{"compound": "As1 Ba2 Te4", "space_group": "P21/m", "method": "r2SCAN+rVV10", "energy above hull [meV/atom]": 96, "cohesive energy [eV/atom]": 3.64, "states at Fermi level [per eV per atom]": 0.16, "unenhanced Sommerfeld coefficient [mJ/(mol K²)]": 2.59, "density [g/cm³]": 5.66, "formation energy with spin-orbit coupling [eV/atom]": -1.131}
{"compound": "pseudowollastonite-type strontium metasilicate (SrSiO3)", "experimental value": "volume 14.92 Å³/atom (293 K, diffraction), density 3.65 g/cm³ (monoclinic), heat capacity 88.5 J/(mol K) (298 K); SrSiO3 (Pm-3m): bulk modulus 211 GPa (diamond-anvil cell P-V data)", "method": "r2SCAN", "volume at 300 K [Å³/atom]": 15.11, "density at 300 K [g/cm³]": 3.60, "static bulk modulus [GPa]": 78, "bulk modulus at 0 K [GPa]": 76, "bulk modulus at 300 K [GPa]": 74, "heat capacity at constant pressure at 300 K [J/(mol K)]": 88.5}
{"compound": "La3 Mg1 Zn2", "space_group": "P4/mmm", "method": "r2SCAN", "energy above hull [meV/atom]": 1, "cohesive energy [eV/atom]": 3.00, "states at Fermi level [per eV per atom]": 0.95, "unenhanced Sommerfeld coefficient [mJ/(mol K²)]": 13.44, "density [g/cm³]": 5.64}
{"compound": "(10-11) Pd2 Sn1 Ti2 surface", "space_group": "R-3m", "system": "3.7 Å film", "method": "PBEsol+DMFT", "electronic heat capacity coefficient γ [mJ/(mol K²)]": 23.880}
{"compound": "(11-20) Au1 In1 Ni2 Sb1 surface", "space_group": "P3m1", "system": "8.5 Å film", "method": "PBEsol+DMFT", "electronic heat capacity coefficient γ [mJ/(mol K²)]": 8.500}
{"compound": "Ba5 Cu2", "space_group": "C2/c", "method": "r2SCAN", "energy above hull [meV/atom]": 63, "cohesive energy [eV/atom]": 2.53, "states at Fermi level [per eV per atom]": 0.97, "unenhanced Sommerfeld coefficient [mJ/(mol K²)]": 16.03, "density [g/cm³]": 4.29}
{"compound": "Mn8 Nb3 Ru1", "space_group": "P3m1", "method": "r2SCAN", "cohesive energy [eV/atom]": 4.33, "states at Fermi level [per eV per atom]": 0.58, "unenhanced Sommerfeld coefficient [mJ/(mol K²)]": 16.4, "density [g/cm³]": 7.92}
{"compound": "Al1 O3 Sn1", "space_group": "P-31m", "method": "r2SCAN", "vibrational entropy (50 K) [J/(mol K)]": 4.5, "vibrational entropy (100 K) [J/(mol K)]": 18.0, "vibrational entropy (200 K) [J/(mol K)]": 50.5, "vibrational entropy (298 K) [J/(mol K)]": 81.0, "vibrational entropy (600 K) [J/(mol K)]": 152.5, "vibrational entropy (1000 K) [J/(mol K)]": 212.5}
{"compound": "CoPt2Ni", "space_group": "P2/m", "system": "+2.4% biaxial strain in the (001) plane", "method": "PBEsol+DMFT", "electronic heat capacity coefficient γ [mJ/(mol K²)]": 145.00}
{"compound": "tetragonal YOF", "space_group": "P4/nmm", "method": "r2SCAN", "isochoric heat capacity (50 K) [J/(mol K)]": 8.7, "isochoric heat capacity (100 K) [J/(mol K)]": 27.3, "isochoric heat capacity (200 K) [J/(mol K)]": 51.3, "isochoric heat capacity (298 K) [J/(mol K)]": 61.8, "isochoric heat capacity (600 K) [J/(mol K)]": 71.1, "isochoric heat capacity (1000 K) [J/(mol K)]": 73.5}
{"compound": "Ru6 V5 Zn1", "space_group": "Cmmm", "method": "r2SCAN", "energy above hull [meV/atom]": 14, "cohesive energy [eV/atom]": 5.56, "states at Fermi level [per eV per atom]": 0.70, "unenhanced Sommerfeld coefficient [mJ/(mol K²)]": 19.9, "density [g/cm³]": 9.63}
{"compound": "Ge1 O1 Sc1", "space_group": "P4/nmm", "method": "r2SCAN", "energy above hull [meV/atom]": 88, "cohesive energy [eV/atom]": 5.84, "states at Fermi level [per eV per atom]": 0.18, "unenhanced Sommerfeld coefficient [mJ/(mol K²)]": 1.26, "density [g/cm³]": 4.73}